When α-Mg₃Sb₂ (-3% isotropic strain within the (0001) plane) is calculated with LAK, the energy relative to the unstrained cell is 17.68 meV/atom and the mean in-plane stress, positive in tension is -3.687 GPa. When CaCu2S2 [P-3m1] is calculated with DFT-r2SCAN, the density is 4.50 g/cm³, the energy above competing phases is 17 meV/atom and the cohesive energy is 4.26 eV/atom. We ran DFT-PBEsol on GaInN₂ [P4̄m2, no. 115] and found that its shear modulus (Hill average) is 73.93 GPa, its Young's modulus (Hill average) is 191.9 GPa, its elastic constant C11 is 282.3 GPa, its elastic constant C12 is 60.39 GPa and its elastic constant C13 is 130.2 GPa. When B₆IrW₂ [Cmcm, no. 63] is calculated with DFT-PBE, the density is 12.20 g/cm³, the energy above competing phases is -15 meV/atom, the cohesive energy is 7.18 eV/atom and the states at Fermi level is 0.18 per eV per atom. When PdSiZr [F4̄3m, no. 216] is calculated with DFT-PBEsol, the formation energy is -0.82 eV per atom. We ran PET-OMAD-S (machine-learned potential) on C₂MoSi [R3m, no. 160] and found that its lowest optical phonon at the zone centre (negative if imaginary) is 144.5 cm⁻¹. When Cs₂F₆LuNa [Fm3̄m, no. 225] is calculated with DFT-r2SCAN, the density is 5.32 g/cm³, the energy above competing phases is -32 meV/atom and the cohesive energy is 4.79 eV/atom. We ran DFT-r2SCAN on GdCl3 [P63/m] and found that its theoretical least direct gap is 3.45 eV. We ran DFT-HSE06 on Cs3As7 [P21/m] and found that its theoretical least direct gap is 2.21 eV. We ran DFT-HSE06 on NaSCN [Pmn21] and found that its theoretical least direct gap is 5.48 eV. We ran r²SCAN+rVV10 on Br₂ClCsPb [P4/mmm, no. 123] and found that its theoretical least direct gap is 1.93 eV. Experimentally, Br2ClCsPb (alloy, Pnma) has a band gap of 2.59 eV. We ran DFT-r2SCAN on ScIrSi [P-62m] and found that its density is 9.39 g/cm³, its cohesive energy is 6.46 eV/atom and its states at Fermi level is 0.259 per eV per atom. When the (101) surface of Zr2Rh [I4/mcm] (6.3 Å film) is calculated with r²SCAN+SOC, the theoretical band gap is 0.00 eV. In the lab, bulk Zr2Rh (I4/mcm) shows a band gap of 0 eV (a metal, no gap). We ran r²SCAN+rVV10 on AsCsMn₄Se₃ [Amm2, no. 38] and found that its theoretical least direct gap is 1.33 eV. We ran DFT-HSE06 on AlBaHSi [P3m1, no. 156] and found that its theoretical least direct gap is 1.64 eV. When Na₂O₃Sn [C2/c, no. 15] is calculated with DFT-PBEsol, the mean distance from Sn to its 6 nearest neighbours is 2.109 Å. We ran DFT (LDA) on K2Hf2CBi2 [I4/mmm] and found that its theoretical band gap is 0.00 eV. We ran PBEsol, with the gap widened to HSE06's on LiZnP [F-43m] (carriers: holes) and found that its electronic permittivity with the gap widened to HSE06's is 9.0 and its static permittivity with the gap widened to HSE06's is 14.6. We ran DFT-r2SCAN on Co₈P [I4/mmm, no. 139] and found that its magnetic moment is 1.56 μB per atom. We ran DFT-r2SCAN on As₂CaFeLi [Cmc2₁, no. 36] and found that its density-of-states mass of the electrons is 2.38 mₑ, its electron mass in the lightest direction is 1.09 mₑ, its electron mass in the heaviest direction is 5.86 mₑ, its electrons' distance to the next band at their edge is 0.31 eV, its density-of-states mass of the holes is 3.96 mₑ and its hole mass in the lightest direction is 0.31 mₑ. When Cu₂Ge₂LaNi₄ [Cmcm, no. 63] is calculated with DFT-r2SCAN, the volume is 15.0 Å³ per atom. We ran DFT-PBEsol on AsGaP₂Sb₂ [I4̄m2, no. 119] and found that its volume is 25.5 Å³ per atom. We ran r²SCAN+D3(BJ) on Cl₄Cs₃Na [Pm3̄m, no. 221] (remark: doubtful: it includes the strain energy of another functional's geometry) and found that its formation energy is -2.15 eV per atom. When Al₂GaGe₃ [P2/m, no. 10] is calculated with PBEsol, harmonic, the lowest optical phonon at Γ (negative if imaginary) by PBEsol is -28 cm⁻¹, the highest phonon at Γ without the LO shift by PBEsol is 223 cm⁻¹, the lowest phonon among the waves that double the cell (negative if imaginary) by PBEsol is -49 cm⁻¹, the most imaginary phonon (negative, or 0 if there is none) by PBEsol is -49 cm⁻¹ and the top of the phonon spectrum by PBEsol is 238 cm⁻¹.